Calculated properties

| Crystal | Symmetry | Case | Theory | Remark | Result | lab value |
|---|---|---|---|---|---|---|
| Cs2YThS4 | P2/m | - | r²SCAN+rVV10 | - | volume 29.3 Å³ per atom | - |
| Tm3Ni6Ga2 | Im-3m | - | DFT (r2SCAN) | - | field gradient Vzz (Ni) -3.19 ×10²¹ V/m²; field gradient's asymmetry (Ni) 0.01; quadrupole coupling size (Ni) 12.5 MHz; highest NQR line (Ni) 6.26 MHz; field gradient Vzz (Ga) 5.51 ×10²¹ V/m²; field gradient's asymmetry (Ga) 0.00 | - |
| LaScTl2Se4 | P2/m | neutral scandium-site vacancy (V(Sc)), 32 atoms per supercell | hybrid DFT (HSE06) | - | calculated widest gap near the Fermi level 1.247 eV; calculated gap between filled and empty levels 0.000 eV | - |
| olivine-type lithium nickel phosphate | - | - | optB88-vdW | - | calculated least direct gap 1.52 eV | optical gap 5.1 eV (powder, main absorption edge in diffuse reflectance) |
| Rb2FeSnBr6 | Immm | - | r²SCAN+U+rVV10 | - | calculated band gap 2.05 eV | - |
| MgZr3Co4 | R-3m | - | DFT (r2SCAN) | - | magnetisation 0.22 T; spin polarisation at Fermi level 49 % | - |
| Ba2Pd6ZnB | R-3m | - | DFT (r2SCAN) | - | electrons per atom (filled shells, B 2p) 2.4; band centre from the Fermi level (filled shells, B 2p) -4.38 eV | - |
| Tl2AgAuGe2Te6 | C2/c | - | DFT (r2SCAN) | - | shear modulus 8 GPa; Young's modulus 20 GPa | - |
| CeNi2P2 | I4/mmm | - | DFT (r2SCAN) | - | nearest neighbours (Ni–P) 2.27 Å; nearest neighbours (Ce–P) 3.04 Å | - |
| MgMoO4·H2O | P-1 | cerium dopant on a magnesium site (Ce(Mg)), under the most favorable growth conditions for the defect | r²SCAN with HSE06 band edges | further charges may be stable | formation energy with Fermi level at valence band top (charge +2) -4.19 eV; formation energy with Fermi level at valence band top (charge +1) -1.83 eV; formation energy with Fermi level at valence band top (charge 0) 2.90 eV; formation energy with Fermi level at valence band top (charge -2) 13.90 eV | - |
| ZrPd2Cu | I4/mmm | - | DFT-LDA | - | density of states within about 0.2 eV of the Fermi level 0.395 states/eV per atom; mean Fermi velocity 5.137 10⁵ m/s | - |
| Y5Mg4Au | P4/mmm | - | DFT (r2SCAN) | - | plasma frequency 3.17 eV; rms Fermi velocity 3.69 ×10⁵ m/s; resistivity times mean free path 19.5 ×10⁻¹⁶ Ω m²; lowest plasma frequency 2.96 eV; highest plasma frequency 3.28 eV; resistivity times mean free path along best axis 18.2 ×10⁻¹⁶ Ω m² | - |
| Rb3NaPbO4 | P21/c | - | DFT (r2SCAN) | - | r2SCAN gap without the coupling 2.17 eV | - |
| aluminum antimonate | Cmmm | for T = 600 K | DFT (r2SCAN) | - | lattice thermal conductivity within one 100 nm grain (a) 12 W/(m K); lattice thermal conductivity within one 100 nm grain (b) 8.2 W/(m K); lattice thermal conductivity within one 100 nm grain (c) 18 W/(m K) | - |
| CuPtSe4 | C2/m | - | r²SCAN+rVV10 | - | colour CIELAB (L*) 84; colour CIELAB (a*) 0.00; colour CIELAB (b*) 3; colour CIELAB (C*) 3 | - |
| Ag3Ga3SiSe8 | P-4 | - | r²SCAN+rVV10 and r²SCAN | - | electron Frohlich coupling 0.361; electron polaron binding 9.5 meV; electron polaron mass 0.17 m_e; mean longitudinal polar phonon 26 meV | - |
| MoAl5 | P6322 | - | DFT (r2SCAN) | - | rms displacement at 298 K (Mo, c) 0.053 Å; rms displacement at 298 K (Mo, perpendicular to c) 0.054 Å; rms displacement at 298 K (Al, c) 0.071 Å; rms displacement at 298 K (Al, perpendicular to c) 0.076 Å | - |
| La2ScRhO6 | P21/c | - | DFT (r2SCAN) | - | electronic permittivity 5.56; ionic permittivity 17.4; refractive index 2.36; birefringence 0.023; reflectance below the gap 0.163; electronic polarisability 18.5 Å³ per formula unit | - |
| AcFeTeO6 | P-31c | - | hybrid DFT (HSE06) | - | calculated band gap 3.74 eV | - |
| Na2SiSeO6 | R3 | +1.5% biaxial strain in the (11-20) plane | DFT (r2SCAN) | - | lowest optical phonon at the zone centre (negative if imaginary) 191.2 cm⁻¹; mean electronic relative permittivity 3.049; long-wavelength refractive index (mean over directions) 1.746 | - |
| alpha-beryllium chloride | - | beryllium-site vacancy (V(Be)) | r²SCAN+rVV10 with HSE06 band edges | - | transition level above valence band (+1/0) 0.47 eV; transition level below conduction band (+1/0) 7.38 eV; transition level above valence band (-1/-2) 4.41 eV; transition level below conduction band (-1/-2) 3.44 eV | - |
| ZrPtZn2 | F-43m | - | DFT (r2SCAN) | - | mean Bader charge (Zr) 1.61 e; mean Bader charge (Pt) -1.68 e; mean Bader charge (Zn) 0.03 e | - |
| YNiAg | Cmcm | - | DFT (r2SCAN) | - | elastic constant (C11) 112 GPa; elastic constant (C12) 61.2 GPa; elastic constant (C13) 71.1 GPa; elastic constant (C22) 160 GPa; elastic constant (C23) 72.1 GPa; elastic constant (C33) 119 GPa | - |
| Hf4O | Pm-3m | - | DFT (r2SCAN) | - | electron-phonon coupling constant λ 0.374; electrons' mean free path at 300 K 5.768 nm | - |